Crystal; Symmetry; Case; Theory; Remark; Result; experiment
Ba2AsSe3Br; Pnma; -; r²SCAN+rVV10; -; heat of formation -1.7 eV/atom; -
amorphous Hf51Si27Nb22 oxide; -; -; r2SCAN; a learned potential made the glass; total dielectric constant (electronic + ionic) 14.179; -
Pd5Bi2; C2/m; -; r2SCAN; metallic, and in good metals electrons carry most of the heat; "Pugh ratio (K/G) 4.35; longitudinal speed of sound 3.62 km s⁻¹; transverse sound velocity 1.52 km s⁻¹; average speed of sound 1.72 km s⁻¹; Debye temperature θD 195 K; glass limit of κ_lat 0.54 W/(m K)"; -
LiRu9; P-6m2; -; r2SCAN; -; "density 11.19 g/cm³; energy relative to competing phases 61 meV per atom; cohesive energy of the solid 5.76 eV/atom; DOS(EF) 0.89 per eV per atom"; -
α-AlO(OH); -; -; r2SCAN; -; heat of formation -2.5 eV/atom; formation enthalpy -2000 kJ/mol for Al2O3(H2O), or -2.591 eV/atom (diaspore, 298 K)
Cu6SnWSe8; F-43m; point defect Vac_Sn; r²SCAN with HSE06 band edges; -; "(2+/+) charge transition level above the VBM 0.54 eV; (2+/+) charge transition level below the CBM 0.51 eV"; -
LaCoN3; C2/m; -; HSE06; -; calculated Eg 1.4 eV; -
ZnMo3Te2Se2; P1; -; r²SCAN, on the structure from r²SCANh; -; electronic contribution to the dielectric constant (r2SCAN) 15.23; -
Li3NbO4; P2/c; point defect O_i; HSE06; -; "(3+/+) charge transition level above the VBM 0.71 eV; (3+/+) charge transition level below the CBM 4.77 eV; (+/0) charge transition level above the VBM 1.17 eV; (+/0) charge transition level below the CBM 4.31 eV; (0/2-) charge transition level above the VBM 3.63 eV; (0/2-) charge transition level below the CBM 1.85 eV"; -
HgTe; P3_221; negative charge carriers (e⁻); r²SCAN + SOC; The undoped crystal's own electrons and holes change the coefficient by 10 μV/K or more up to 10¹⁹ per cm³ at 900 K, and the second set's often at heavier doping and lower temperature too. Those values hang on the gap, and on giving electrons and holes the same relaxation time. r2SCAN usually makes a gap too narrow. HSE06 gives these bands a gap of 0.89 eV; "Seebeck coefficient α for a doping density of 1e+18/cm³ at 300 K -431 μV K⁻¹; Seebeck coefficient α for a doping density of 1e+19/cm³ at 300 K -254 μV K⁻¹; Seebeck coefficient α for a doping density of 1e+20/cm³ at 300 K -120 μV K⁻¹; Seebeck coefficient α for a doping density of 1e+21/cm³ at 300 K -37 μV K⁻¹"; -
2H-NbTe2; -; -; r²SCAN+rVV10; -; "exfoliation energy normalised by in-plane area 22.1 meV Å⁻²; exfoliation energy excluding the vdW contribution 4 meV Å⁻²"; -
C18H15Br2NO2; Pc; -; HSE06; -; "calculated Eg (direct) 3.12 eV; calculated band gap in the presence of spin-orbit coupling 3.05 eV"; -
CsNaNpF6; P-31c; -; r²SCAN+U; -; "shortest Np–F bond length 2.17 angstrom; shortest Na–F bond length 2.31 angstrom; shortest Cs–F bond length 3.03 angstrom"; -
ZrN; P-62m; -; LDA; -; atomic volume 13 Å³/atom; ZrN (Fm-3m): volume 11.99 Å³/atom (diffraction)
ordered ZnSe0.8S0.2; R3m; hole transport; r²SCAN + SOC; -; "Seebeck coefficient α for a doping density of 1e+18/cm³ at 300 K 442 μV K⁻¹; Seebeck coefficient α for a doping density of 1e+19/cm³ at 300 K 252 μV K⁻¹; Seebeck coefficient α for a doping density of 1e+20/cm³ at 300 K 106 μV K⁻¹; Seebeck coefficient α for a doping density of 1e+21/cm³ at 300 K 44 μV K⁻¹"; -
K2Ce2HfS6; C2/m; -; r²SCAN+rVV10; -; "electron effective mass along [010] 0.96 m_e; me* at 9° from [101] 1.2 m_e; me* at 3° from [10−1] 2.5 m_e"; -
ScIBr; P21/m; -; r²SCAN+rVV10; -; "hole effective mass along the b axis 0.59 m_e; mh* (17° from a) 17 m_e; hole effective mass at 17° from the c* axis 31 m_e"; -
bismuth oxyselenide (112)/silver orthosilicate (111); -; -; r²SCAN+rVV10 with HSE06 band edges; -; valence band discontinuity ΔEv (positive if higher in Bi2O2Se) 0.201 eV; -
BaAg2TiSe3S; P1; -; r²SCAN+rVV10; -; "E_hull 47 meV per atom; cohesive energy of the solid 4.24 eV/atom; density 5.35 g/cm³"; -
Sr2Mg2P3; C2/m; electrons; r²SCAN + SOC; The undoped crystal's own electrons and holes change the coefficient by 10 μV/K or more up to 10¹⁹ per cm³ at 900 K, and the second set's often at heavier doping and lower temperature too. Those values hang on the gap, and on giving electrons and holes the same relaxation time. r2SCAN usually makes a gap too narrow. HSE06 gives these bands a gap of 1.10 eV; "maximum power factor per unit relaxation time (PF/τ) at 300 K 6.4 ×10¹⁰ W/(m K² s); maximum power factor per unit relaxation time (PF/τ) at 600 K 14 ×10¹⁰ W/(m K² s); maximum power factor per unit relaxation time (PF/τ) at 900 K 19 ×10¹⁰ W/(m K² s)"; -
ordered Rb0.5Li0.5Br; Cmcm; negative charge carriers (e⁻); r²SCAN + SOC; -; "Seebeck coefficient α for a doping density of 1e+18/cm³ at 600 K -460 μV K⁻¹; Seebeck coefficient α for a doping density of 1e+19/cm³ at 600 K -266 μV K⁻¹; Seebeck coefficient α for a doping density of 1e+20/cm³ at 600 K -102 μV K⁻¹"; -
ErFe2Ge2(101); I4/mmm; terminated by half a layer of Er, with Fe beneath; r2SCAN; 4f moments left out; magnetic moment within the atomic spheres of the uppermost Fe atoms 2.59 μB; -
Ba4LuPt3O12; C2/m; -; r2SCAN; -; "unscreened plasma frequency 0.74 eV; square root of the mean-square Fermi velocity 0.95 ×10⁵ m/s; λ × ρ0 94.6 ×10⁻¹⁶ Ω m²; lowest Drude plasma frequency 0.53 eV; largest principal plasma frequency 1.03 eV; best-axis ρλ 52.6 ×10⁻¹⁶ Ω m²"; -
C12H12F5NO4Ti; P-1; -; r²SCAN+rVV10 shifted to the HSE06 gap; -; "photon energy hν at the 1 per micron onset of direct absorption 4.19 eV; calculated absorption onset energy minus bandgap 0.07 eV; photon energy hν at the 10 per micron onset of direct absorption 4.53 eV; linear absorption coefficient (direct transitions, 589 nm) 0.00 per μm; ideal solar cell efficiency for a 0.5 μm thick absorber with direct absorption only 0.0 %"; -
Tm2Au2In; P4/mbm; -; r2SCAN; -; "imaginary dielectric function ε2 (interband only) at 3 eV 12; imaginary dielectric function ε2 (interband only) at 5 eV 5.1"; -
KNdGeS4; P21; -; r²SCAN and r²SCAN+rVV10; -; "largest component of the Pockels tensor 3.11 pm/V; largest EO figure of merit n³r 32.8 pm/V; largest electro-optic n³r normalised to the permittivity along the field 2.95 pm/V"; -
BaSnB12; Fm-3m; -; HSE06; -; calculated Eg 0.8 eV; -
Sr2AgAu3Al4; P-4m2; -; r2SCAN; -; "imaginary dielectric function ε2 (interband only) at 3 eV 6.3; imaginary dielectric function ε2 (interband only) at 5 eV 5.7"; -
Na5SiAs3; P2_1/c; -; HSE06; -; heat of formation -0.5 eV/atom; -
BiSbOS2; P4/nmm; +3% biaxial strain parallel to (001), zero out-of-plane strain; HSE06+D3(BJ); -; calculated Eg 0.7 eV; -
BaCdO2; P4/mmm; -; LDA; -; "density of states N(E) averaged over approximately EF ± 0.2 eV 0.191 states/eV per atom; Fermi velocity averaged over the Fermi surface 2.965 10⁵ m/s; arithmetic mean of the Voigt and Reuss shear moduli 42.28 GPa; polycrystalline Young's modulus (Hill) 111.6 GPa; elastic constant C11 155.1 GPa; elastic constant C12 92.30 GPa"; -
tellurium(10-10)/NaTmS2(10-14); -; -; r²SCAN+rVV10 with HSE06 band edges; 4f levels left out; "valence band discontinuity ΔEv (positive if higher in Te) 1.17 eV; conduction band discontinuity ΔEc (positive if higher in Te) -1.59 eV"; -